[DFT-r2SCAN] BaAuAlGe₂ (space group I4mm): hyperbolic spectral bandwidth Δ(ħω) = 0.00 eV, mean interband ε″ (800–2500 nm) = 27
[r2SCAN+rVV10] CsAcMnSe₃ (space group Cmcm): normalized first moment of the occupied Ac 5f projected density of states about the VBM = -2.27 eV, Se 4p orbital occupancy per atom = 4.8, normalized first moment of the occupied Se 4p projected density of states about the VBM = -1.66 eV
[r2SCAN shifted to the HSE06 gap] NaRh(CO₃)₂ (space group R-3): long-wavelength index of refraction = 1.95, electronic dielectric constant = 3.79, RI at 589 nm = 2.01, long-wavelength birefringence = 0.361, birefringence at 589 nm = 0.412, Abbe number Vd = 19
[r2SCAN+rVV10] C7H9ClO3 (space group P21): shortest H–O bond length = 0.97 Å, shortest C–H bond length = 1.08 Å, shortest C–O bond length = 1.23 Å, closest C–C contact distance = 1.34 Å, shortest C–Cl bond length = 1.72 Å
[DFT-r2SCAN] hexagonal Sc₃In(0001) slab: surface energy σ = 1.19 J/m2
[DFT-PBEsol] ordered In₀.₂₅Al₀.₇₅Sb (space group R3m): atomic volume = 30.5 Å3/atom
[r2SCAN+rVV10] amorphous Sn₁₉.₂Ga₁₀In₄.₁Zn₃.₇O₆₃.₁ (remark: a learned potential made the glass; this method failed its lab check; its conductivities tend to be low): κ at 300 K in the Allen-Feldman model = 0.814 W/m·K, coefficient of thermal diffusivity at 300 K = 0.323 mm²/s
[DFT-r2SCAN] Fe₃Al₁₃ (space group R3c): mean interband ε″ (800–2500 nm) = 34
[B3LYP] cubic sodium metatantalate (space group Pm-3m): atomic volume = 12.5 Å3/atom; vs experiment: volume 12.15 Å³/atom (diffraction)
[DFT (LDA)] Cu2In2Sn (space group P-3m1) (remark: doubtful: it includes the strain energy of another functional's geometry): formation energy from the elements = 0.08 eV/atom
[DFT-r2SCAN] nitratine (nitrate of soda) (space group R-3c): bulk-to-shear modulus ratio = 2.06, P-wave velocity VP = 4.80 km/s, transverse speed of sound = 2.60 km/s, average sound speed v_avg = 2.91 km/s, θD = 376 K, theoretical minimum κL = 1.1 W/m·K; vs experiment: longitudinal speed of sound 5.31 km/s (298 K)
[DFT-r2SCAN] BaYF₅ (space group P-1): atomic volume = 14.7 Å3/atom
[r2SCAN+SOC] NaRb₂TlCl₆ (space group R-3): atomic volume = 29.2 Å3/atom
[r2SCAN+U] ScAlCr₂O₆ (space group R3), temp. 300 K: cubic-to-harmonic force ratio in percent at classical thermal displacements = 13, percentage contribution of four-phonon processes to the scattering of heat-carrying phonons = 2, coherence contribution to lattice thermal conductivity in percent = 1
[DFT-r2SCAN] Sr₂MnS₃ (space group Pnma), temp. 300 K: lattice thermal conductivity = 2.1 W/m·K, κL (isotopically pure) = 2.1 W/m·K, lattice thermal conductivity at a grain size of 100 nm = 1.6 W/m·K, lattice component of thermal diffusivity = 1.3 mm²/s, isochoric heat capacity Cv = 1.61 MJ/(m³ K), heat-capacity-weighted anharmonic linewidth-to-frequency ratio in percent = 1.8
[r2SCAN+U+rVV10] Rb₃TiBr₆ (space group P2₁/c): formation energy from the elements = -1.78 eV/atom; vs experiment: Rb3TiBr6 (phase not stated): formation enthalpy -455.1 kcal/mol
[DFT-r2SCAN] Fe2VAl (space group Fm-3m) (remark: without LO-TO splitting): highest-frequency Γ mode without LO–TO splitting = 394 1/cm
[r2SCAN+rVV10] InHS (space group C2/m): hole mass 6° off the ab-plane normal = 1.3 m_0, effective mass of holes at 6° to the a-axis = 5.4 m_0, hole effective mass along [010] = 5.8 m_0
[DFT-r2SCAN] SrMnSn (space group P4/nmm), temp. 300 K: median free path of the heat carriers = 27 nm, median group velocity of heat-carrying phonons = 1.9 km/s, τ_median of heat-conducting phonons = 14 ps
[DFT-PBEsol] Ti₄N₃ (space group Cmmm), uniaxial [010] strain of -1.5%: atomic volume = 10.5 Å3/atom
[r2SCAN+rVV10] C₁₄H₁₁N₅ (space group P-1): bulk-to-shear modulus ratio = 2.51, P-wave velocity VP = 3.81 km/s, transverse speed of sound = 1.94 km/s, average sound speed v_avg = 2.17 km/s, θD = 307 K, theoretical minimum κL = 0.96 W/m·K
[r2SCAN+U] InTiF₅ (space group Immm) (remark: has imaginary modes; without LO-TO splitting): highest-frequency Γ mode without LO–TO splitting = 597 1/cm
[DFT-r2SCAN] ScPd₅Ge (space group P4/mmm): ρλ figure of merit along the worst transport axis = 26.8 ×10⁻¹⁶ Ω m²
[DFT-r2SCAN] PdGa₂Te₄(110) slab (space group I4/m): surface energy σ = 0.41 J/m2